Calculated properties

[PET-OMAD-S (machine-learned potential)] c-boron nitride (BN): mean linear thermal expansion coefficient at 300 K = 1.809 10⁻⁶/K, mean Grüneisen parameter at 300 K = 0.818, heat capacity at constant pressure at 300 K = 17.066 J/(mol K), entropy at 298.15 K = 7.286 J/(mol K) [lab value: linear thermal expansion coefficient = 3.5 10⁻⁶/K (cubic (zincblende), 273 to 673 K, approximate), heat capacity = 16.03 J/(mol K) (c-BN (zincblende), 300 K); BN (phase not stated): standard entropy = 14.81 J/(mol K) (298.15 K)]
[PET-OMAD-S (machine-learned potential)] rock-salt potassium fluoride (KF): mean linear thermal expansion coefficient at 300 K = 38.06 10⁻⁶/K, mean Grüneisen parameter at 300 K = 1.708, heat capacity at constant pressure at 300 K = 50.16 J/(mol K), entropy at 298.15 K = 68.22 J/(mol K) [lab value: linear thermal expansion coefficient = 31.4 10⁻⁶/K (300 K), Grüneisen parameter = 1.45 (298.15 K, thermodynamic), heat capacity = 49.04 J/(mol K) (298 K), standard entropy = 66.57 J/(mol K) (298 K)]
[PBEsol] CsCl-type RuSc: mean linear thermal expansion coefficient at 300 K = 8.914 10⁻⁶/K, mean Grüneisen parameter at 300 K = 1.670, heat capacity at constant pressure at 300 K = 48.52 J/(mol K), entropy at 298.15 K = 63.32 J/(mol K)
[PBE] hcp Li (P63/mmc): mean linear thermal expansion coefficient at 300 K = 36.93 10⁻⁶/K, mean Grüneisen parameter at 300 K = 0.824, heat capacity at constant pressure at 300 K = 23.56 J/(mol K), entropy at 298.15 K = 26.98 J/(mol K) [lab value: Li (Im-3m): Grüneisen parameter = 0.81, standard entropy = 29.12 J/(mol K) (298.15 K); Li (bcc (A2), Im-3m): heat capacity = 23.64 J/(mol K) (298 K); Li (bcc, Im-3m): linear thermal expansion coefficient = 46 10⁻⁶/K (300 K)]
[PBEsol] B2 AgCd: mean linear thermal expansion coefficient at 300 K = 21.32 10⁻⁶/K, mean Grüneisen parameter at 300 K = 2.836, heat capacity at constant pressure at 300 K = 51.84 J/(mol K), entropy at 298.15 K = 93.60 J/(mol K) [lab value: linear thermal expansion coefficient = 20 10⁻⁶/K (cubic, 298 K), standard entropy = 98.3 J/(mol K) (298 K)]
[PET-OMAD-S (machine-learned potential)] In2Si2O7 (C2/m): mean linear thermal expansion coefficient at 300 K = 2.534 10⁻⁶/K, mean Grüneisen parameter at 300 K = 0.497, heat capacity at constant pressure at 300 K = 190.3 J/(mol K), entropy at 298.15 K = 190.7 J/(mol K)
[PET-OMAD-S (machine-learned potential)] In4AsN3 (P-43m): mean linear thermal expansion coefficient at 300 K = 4.367 10⁻⁶/K, mean Grüneisen parameter at 300 K = 0.687, heat capacity at constant pressure at 300 K = 170.40 J/(mol K), entropy at 298.15 K = 221.84 J/(mol K)
[PBEsol] hafnium nickel tin germanide (Hf4Ni4SnGe3) (P-43m, #215): mean linear thermal expansion coefficient at 300 K = 7.789 10⁻⁶/K, mean Grüneisen parameter at 300 K = 1.543, heat capacity at constant pressure at 300 K = 283.2 J/(mol K), entropy at 298.15 K = 374.2 J/(mol K)
[PET-OMAD-S (machine-learned potential)] rock-salt silver monobromide (AgBr) (Fm-3m, #225), at 4 GPa: mean linear thermal expansion coefficient at 300 K = 12.88 10⁻⁶/K, mean Grüneisen parameter at 300 K = 1.480, heat capacity at constant pressure at 300 K = 49.80 J/(mol K), entropy at 298.15 K = 99.42 J/(mol K) [lab value: AgBr (Fm-3m) at ambient pressure: Grüneisen parameter = 2.05 (298 K), heat capacity = 52.4 J/(mol K) (298 K), standard entropy = 107.1 J/(mol K) (298.15 K, evaluated compilation); AgBr (cubic, Fm-3m) at ambient pressure: linear thermal expansion coefficient = 35 10⁻⁶/K (350 K)]
[PET-OMAD-S (machine-learned potential)] ordered Zr0.75Ti0.25C (Pm-3m, #221): mean linear thermal expansion coefficient at 300 K = 8.245 10⁻⁶/K, mean Grüneisen parameter at 300 K = 2.061, heat capacity at constant pressure at 300 K = 38.36 J/(mol K), entropy at 298.15 K = 33.80 J/(mol K)
[PBE] LiF (Fm-3m), at 5 GPa: mean linear thermal expansion coefficient at 300 K = 25.51 10⁻⁶/K, mean Grüneisen parameter at 300 K = 1.598, heat capacity at constant pressure at 300 K = 41.20 J/(mol K), entropy at 298.15 K = 33.56 J/(mol K) [lab value: LiF (Fm-3m) at ambient pressure: linear thermal expansion coefficient = 34 10⁻⁶/K (from volume expansion, one third of beta), heat capacity = 40.2 J/(mol K) (300 K); LiF (rock-salt, Fm-3m) at ambient pressure: Grüneisen parameter = 1.64 (thermodynamic, from thermal expansion, compressibility and specific heat), standard entropy = 8.523 cal/(mol K)]
[PBEsol] intermetallic Y3Ag2Ir (P-3m1, #164): mean linear thermal expansion coefficient at 300 K = 11.79 10⁻⁶/K, mean Grüneisen parameter at 300 K = 1.778, heat capacity at constant pressure at 300 K = 151.44 J/(mol K), entropy at 298.15 K = 270.30 J/(mol K)